DFT results

HISS+SOC run on monoclinic wolframite ScNbO₄ finished: theoretical band gap = 5.97 eV; vs experimental value: optical gap 4.8 eV (from a fit with excitons, not a Tauc plot, at room temperature, by diffuse reflectance, on a powder)